CaAg2 [Fd-3m] by r2SCAN -> V/N 22.1 Å3/atom; vs experimental value: CaAg2 (Imma): volume = 23.05 Å³/atom (diffraction)
orthorhombic bismuth cobalt oxide (BiCoO3) [Pnma] by r²SCAN+U -> calculated minimum direct band gap 1.13 eV
monoclinic MoO2(TeO3) [P21] by r²SCAN+rVV10 -> net magnetic moment μ 0.00 μ_B/atom
cubic barium germanide (Ba4Ge) [Pm-3m] by r2SCAN -> middle principal plasma frequency normalised by the highest 1
orthorhombic BaSiO3 [P212121] by r2SCAN (remark: without LO-TO splitting) -> highest optical phonon frequency at Γ 1037 cm⁻¹
NiAs-type LaI by PBEsol -> elastic stiffness c13 38.91 GPa, elastic stiffness c33 93.12 GPa, elastic stiffness c44 57.23 GPa, ν (Hill average) 0.220, isotropic aggregate V_P 3.762 km s⁻¹, shear sound speed (polycrystalline) 2.253 km s⁻¹
hexagonal Sc6BeSbP [P-6] by r2SCAN -> volumetric mass density 3.87 g/cm^3, decomposition energy ΔE_d (compound minus competing phases) 48 meV atom⁻¹, cohesive energy (E_coh) 4.44 eV per atom, N(E_F) 0.47 per eV per atom
orthorhombic Zn2SnGeN4 [Pmn21] by r2SCAN -> calculated minimum direct band gap 1.03 eV
hexagonal Ag3Ir intermetallic [P-6m2] by RPBE -> V/N 17.3 Å3/atom
cubic BaF2 [Fm-3m], [001] axis strained uniaxially by -1.2% by WC -> V/N 19.5 Å3/atom; vs experimental value: unstrained BaF2 (Fm-3m): volume = 19.86 Å³/atom (diffraction)
orthorhombic CsTaB2O6 [Amm2] by r2SCAN (remark: without LO-TO splitting) -> highest optical phonon frequency at Γ 1380 cm⁻¹
MgZr6Cd [P4/mmm] by r²SCAN+rVV10 -> volumetric mass density 6.30 g/cm^3, decomposition energy ΔE_d (compound minus competing phases) 22 meV atom⁻¹, cohesive energy (E_coh) 4.91 eV per atom, N(E_F) 0.96 per eV per atom
LiISe3 [P63] by PBEsol -> lowest ω_opt(Γ) (< 0 if imaginary) 19.98 cm⁻¹
rhombohedral lead mercury oxide (PbHgO3) [R3c] by r2SCAN -> V/N 14.1 Å3/atom
orthorhombic scandium zirconium tantalum boride (ScZrTaB6) [Amm2] by r2SCAN -> volumetric mass density 7.27 g/cm^3, cohesive energy (E_coh) 7.05 eV per atom, N(E_F) 0.119 per eV per atom
rhombohedral NaAgAs2Te4 [R-3m] by HSE06 -> calculated band gap 0.68 eV
rhombohedral thorium nickel hydride (Th3Ni6H) [R32] by r2SCAN -> ΔE_f -0.36 eV per atom
CaMnPb [P4/nmm] by r2SCAN -> volumetric mass density 6.44 g/cm^3, decomposition energy ΔE_d (compound minus competing phases) 6 meV atom⁻¹, cohesive energy (E_coh) 3.14 eV per atom
tetragonal SrSO4 [I41/a] by HSE06 -> calculated band gap 7.93 eV
2H-NbSe2 [P63/mmc] by r2SCAN -> spectral bandwidth of optical hyperbolicity 0.00 eV, chroma C* 7, L* 64, color coordinate a* -2, b* -7, flat-surface solar absorptance 67 %
trigonal BiSnSbO6 [P312] by r2SCAN -> ΔE_f -1.60 eV per atom
orthorhombic ZnBe2I4Cl2 [Ibam] by r²SCAN+rVV10, averaged at 300 K -> ⟨m_h*⟩ 1.48 m_0
orthorhombic CsHBr2 [Immm] by r²SCAN+rVV10 -> net magnetic moment μ 0.00 μ_B/atom
orthorhombic potassium sodium oxide (KNaO) [Fddd] by HSE06 -> calculated minimum direct band gap 3.21 eV